Computed values

Calculations on Si$_2$CGe [P3m1, no. 156] with DFT-r2SCAN yield a cell volume per atom of 15.2 Å^3/atom.

In experiments on YH2 (Fm-3m), the volume is 12.02 Å³/atom (diffraction). With SCAN, we obtain for fluorite-type yttrium dihydride a cell volume per atom of 11.7 Å^3/atom.

With PET-OMat-S (machine-learned potential), we obtain for Ta$_2$W$_3$ [I4/mmm, no. 139] a cell volume per atom of 16.9 Å^3/atom.

With r2SCAN+U, we obtain for KCe$_2$Cl$_6$ [C2/c, no. 15] a cell volume per atom of 33.3 Å^3/atom.

With r2SCAN+rVV10, we obtain for CdCl2-type cadmium(II) bromide [R$\bar{3}$m, no. 166] a cell volume per atom of 28.8 Å^3/atom.

With DFT-r2SCAN, we obtain for SrCaZnP$_2$ [Cmc2$_1$, no. 36] a cell volume per atom of 23.3 Å^3/atom.

With DFT-r2SCAN, we obtain for ScGaAl$_2$N$_4$ [Cmmm, no. 65] ((100) biaxial strain, ε = -1%) a cell volume per atom of 9.3 Å^3/atom.

Experiment gives C5H6N2O2S (P-1) a volume of 10.35 Å³/atom (123 K, diffraction). Calculations on C$_5$H$_6$N$_2$O$_2$S [P$\bar{1}$, no. 2] with r2SCAN+rVV10 yield a cell volume per atom of 9.6 Å^3/atom.